Néel temperature, by material and method

### Fe3(PO4)2·4H2O (P21/c)
| source | value | notes |
|---|---|---|
| lab | 15.3 K | - |
| lab | 15 K | approximate |
| r2SCAN+U | 11 K | calculated |

### Ca2RuO4 (Pbca)
| source | value | notes |
|---|---|---|
| lab | 110 K | A-centered mode, dominant in stoichiometric compound, neutron diffraction |
| lab | 113 K | from the magnetic susceptibility, on a single crystal |
| r2SCAN meta-GGA | 43 K | calculated |

### orthorhombic perovskite KMnF3 (Pnma)
| source | value | notes |
|---|---|---|
| lab | 88 K | - |
| r2SCAN+U | 79 K | calculated |

### Ni(OH)2 (P-3m1)
| source | value | notes |
|---|---|---|
| lab | 24.8 K | by magnetometry |
| lab | 25.75 K | CdI2 type, bulk, adiabatic calorimetry |
| lab | 28 K | - |
| r2SCAN+U+rVV10 | 17 K | calculated |
| r2SCAN+U+rVV10 fit to orders, Monte Carlo | 17 K | calculated |

### low-temperature orthorhombic La2NiO4
| source | value | notes |
|---|---|---|
| lab | 320 K | roughly, in a field of 1 T, by SQUID magnetometry, on a single crystal |
| lab | 327 K | orthorhombic Bmab, oxygen excess near zero, sample dependent |
| r2SCAN+U fit to orders, Monte Carlo | 173 K | calculated |
| r2SCAN meta-GGA | 235 K | calculated |

### Co(N2H5)2(SO4)2 (P-1)
| source | value | notes |
|---|---|---|
| lab | 1.6 K | triclinic, long-range ordering of weakly coupled chains, heat capacity |
| r2SCAN+U+rVV10 | 1.9 K | calculated |